Simulation summary

DFT (r2SCAN) predicts that cubic TiCoNiSn in F-43m (remark: metallic, and in good metals electrons carry most of the heat) has a K/μ of 2.32, a longitudinal sound velocity of 5.51 km s⁻¹, a shear sound velocity of 2.89 km s⁻¹, an average sound speed v_avg of 3.23 km s⁻¹, a θD of 398 K and a minimum lattice thermal conductivity of 1.1 W/(m·K).
r²SCAN+rVV10 predicts that orthorhombic CsDyCdSe₃ in Cmcm has a K/μ of 1.51, a longitudinal sound velocity of 3.01 km s⁻¹, a shear sound velocity of 1.79 km s⁻¹, an average sound speed v_avg of 1.98 km s⁻¹, a θD of 188 K and a minimum lattice thermal conductivity of 0.37 W/(m·K).
DFT (r2SCAN) predicts that Ni3Pt3Al2 in Pmmm (remark: metallic, and in good metals electrons carry most of the heat) has a K/μ of 2.13, a longitudinal sound velocity of 5.24 km s⁻¹, a shear sound velocity of 2.82 km s⁻¹, an average sound speed v_avg of 3.15 km s⁻¹, a θD of 398 K and a minimum lattice thermal conductivity of 1.1 W/(m·K).
r²SCAN+rVV10 predicts that triclinic GaTeSe₂ in P1 has a K/μ of 1.64, a longitudinal sound velocity of 2.85 km s⁻¹, a shear sound velocity of 1.65 km s⁻¹, an average sound speed v_avg of 1.83 km s⁻¹, a θD of 176 K and a minimum lattice thermal conductivity of 0.36 W/(m·K).
DFT (r2SCAN) gives monoclinic Sr₃Mg₇Sn₄ in C2/m (remark: metallic, and in good metals electrons carry most of the heat) a K/μ of 1.37, a longitudinal sound velocity of 4.48 km s⁻¹, a shear sound velocity of 2.73 km s⁻¹, an average sound speed v_avg of 3.01 km s⁻¹, a θD of 297 K and a minimum lattice thermal conductivity of 0.61 W/(m·K).
r²SCAN+rVV10 predicts that trigonal WMoSeS₃ in P3m1 has a K/μ of 1.43, a longitudinal sound velocity of 4.06 km s⁻¹, a shear sound velocity of 2.45 km s⁻¹, an average sound speed v_avg of 2.71 km s⁻¹, a θD of 303 K and a minimum lattice thermal conductivity of 0.71 W/(m·K).
DFT (r2SCAN) predicts that tetragonal ZrGeAs in P4/nmm (remark: metallic, and in good metals electrons carry most of the heat) has a K/μ of 1.70, a longitudinal sound velocity of 5.47 km s⁻¹, a shear sound velocity of 3.14 km s⁻¹, an average sound speed v_avg of 3.49 km s⁻¹, a θD of 390 K and a minimum lattice thermal conductivity of 0.92 W/(m·K).
DFT (r2SCAN) gives orthorhombic Ir₅Ga₆ in Immm (remark: metallic, and in good metals electrons carry most of the heat) a K/μ of 2.65, a longitudinal sound velocity of 4.67 km s⁻¹, a shear sound velocity of 2.34 km s⁻¹, an average sound speed v_avg of 2.62 km s⁻¹, a θD of 320 K and a minimum lattice thermal conductivity of 0.87 W/(m·K).
DFT (r2SCAN) gives tetragonal Zr₂Ru₅InSi₂ in P4/mbm (remark: metallic, and in good metals electrons carry most of the heat) a K/μ of 2.01, a longitudinal sound velocity of 6.18 km s⁻¹, a shear sound velocity of 3.38 km s⁻¹, an average sound speed v_avg of 3.77 km s⁻¹, a θD of 449 K and a minimum lattice thermal conductivity of 1.2 W/(m·K).
DFT (r2SCAN) predicts that monoclinic NbMo₅ in C2/m (remark: metallic, and in good metals electrons carry most of the heat) has a K/μ of 2.23, a longitudinal sound velocity of 6.42 km s⁻¹, a shear sound velocity of 3.40 km s⁻¹, an average sound speed v_avg of 3.80 km s⁻¹, a θD of 449 K and a minimum lattice thermal conductivity of 1.2 W/(m·K).
DFT (r2SCAN) predicts that rhombohedral NiSc₇Cl₁₂ in R-3 has a K/μ of 1.49, a longitudinal sound velocity of 4.55 km s⁻¹, a shear sound velocity of 2.71 km s⁻¹, an average sound speed v_avg of 3.00 km s⁻¹, a θD of 313 K and a minimum lattice thermal conductivity of 0.68 W/(m·K).
DFT (r2SCAN) gives tetragonal HfNi₂Al₅ in I4/mmm (remark: metallic, and in good metals electrons carry most of the heat) a K/μ of 1.42, a longitudinal sound velocity of 6.46 km s⁻¹, a shear sound velocity of 3.89 km s⁻¹, an average sound speed v_avg of 4.30 km s⁻¹, a θD of 528 K and a minimum lattice thermal conductivity of 1.3 W/(m·K).
DFT (r2SCAN) gives tetragonal IrCuZnGa in I-4m2 (remark: metallic, and in good metals electrons carry most of the heat) a K/μ of 3.10, a longitudinal sound velocity of 4.66 km s⁻¹, a shear sound velocity of 2.21 km s⁻¹, an average sound speed v_avg of 2.49 km s⁻¹, a θD of 313 K and a minimum lattice thermal conductivity of 0.90 W/(m·K).
DFT (r2SCAN) gives Ni5ZnS in P4/mmm (remark: metallic, and in good metals electrons carry most of the heat) a K/μ of 2.26, a longitudinal sound velocity of 6.09 km s⁻¹, a shear sound velocity of 3.21 km s⁻¹, an average sound speed v_avg of 3.59 km s⁻¹, a θD of 478 K and a minimum lattice thermal conductivity of 1.4 W/(m·K).
r²SCAN+rVV10 predicts that monoclinic SrAgCrTe₃ in P2₁/m has a K/μ of 2.32, a longitudinal sound velocity of 3.22 km s⁻¹, a shear sound velocity of 1.68 km s⁻¹, an average sound speed v_avg of 1.88 km s⁻¹, a θD of 186 K and a minimum lattice thermal conductivity of 0.40 W/(m·K).
DFT (r2SCAN) gives rhombohedral Sc₄Ni₂RhCu in R-3m (remark: metallic, and in good metals electrons carry most of the heat) a K/μ of 2.25, a longitudinal sound velocity of 5.61 km s⁻¹, a shear sound velocity of 2.96 km s⁻¹, an average sound speed v_avg of 3.31 km s⁻¹, a θD of 389 K and a minimum lattice thermal conductivity of 1.0 W/(m·K).
r²SCAN+U predicts that orthorhombic TiVO₄ in Pmn2₁ has a K/μ of 2.80, a longitudinal sound velocity of 8.02 km s⁻¹, a shear sound velocity of 3.94 km s⁻¹, an average sound speed v_avg of 4.43 km s⁻¹, a θD of 588 K and a minimum lattice thermal conductivity of 1.8 W/(m·K).
DFT (r2SCAN) predicts that Zn5Al2S8 in I-4m2 has a K/μ of 1.93, a longitudinal sound velocity of 5.62 km s⁻¹, a shear sound velocity of 3.11 km s⁻¹, an average sound speed v_avg of 3.46 km s⁻¹, a θD of 379 K and a minimum lattice thermal conductivity of 0.89 W/(m·K).
DFT (r2SCAN) gives Sr2AuIn in P4/mmm (remark: metallic, and in good metals electrons carry most of the heat) a K/μ of 1.94, a longitudinal sound velocity of 3.04 km s⁻¹, a shear sound velocity of 1.68 km s⁻¹, an average sound speed v_avg of 1.87 km s⁻¹, a θD of 178 K and a minimum lattice thermal conductivity of 0.36 W/(m·K).
DFT (r2SCAN) predicts that tetragonal HfRhGa₅ in P4/mmm (remark: metallic, and in good metals electrons carry most of the heat) has a K/μ of 2.42, a longitudinal sound velocity of 4.57 km s⁻¹, a shear sound velocity of 2.36 km s⁻¹, an average sound speed v_avg of 2.64 km s⁻¹, a θD of 308 K and a minimum lattice thermal conductivity of 0.79 W/(m·K).
DFT (r2SCAN) gives monoclinic SrRuO₃ in P2₁/m a K/μ of 2.21, a longitudinal sound velocity of 6.01 km s⁻¹, a shear sound velocity of 3.20 km s⁻¹, an average sound speed v_avg of 3.57 km s⁻¹, a θD of 451 K and a minimum lattice thermal conductivity of 1.2 W/(m·K). In experiments on SrRuO3 (Pnma), the longitudinal speed of sound is 6.312 km/s (polycrystal, 295 K, experimental column of Table IV), the transverse speed of sound is 3.083 km/s (polycrystal, 295 K, experimental column of Table IV) and the Debye temperature is 413 K (polycrystal, calorimetric, T^3 term of the low-temperature specific heat).
DFT (r2SCAN) predicts that YSc2MgPt2 in P-3m1 (remark: metallic, and in good metals electrons carry most of the heat) has a K/μ of 2.78, a longitudinal sound velocity of 4.01 km s⁻¹, a shear sound velocity of 1.98 km s⁻¹, an average sound speed v_avg of 2.22 km s⁻¹, a θD of 242 K and a minimum lattice thermal conductivity of 0.59 W/(m·K).
DFT (r2SCAN) predicts that monoclinic Sr₃Pd₂Zn₄ in C2/m (remark: metallic, and in good metals electrons carry most of the heat) has a K/μ of 2.74, a longitudinal sound velocity of 3.37 km s⁻¹, a shear sound velocity of 1.67 km s⁻¹, an average sound speed v_avg of 1.88 km s⁻¹, a θD of 193 K and a minimum lattice thermal conductivity of 0.45 W/(m·K).
DFT (r2SCAN) gives Sr3Ru2O7 in I4/mmm (remark: metallic, and in good metals electrons carry most of the heat) a K/μ of 1.93, a longitudinal sound velocity of 6.58 km s⁻¹, a shear sound velocity of 3.64 km s⁻¹, an average sound speed v_avg of 4.06 km s⁻¹, a θD of 512 K and a minimum lattice thermal conductivity of 1.4 W/(m·K).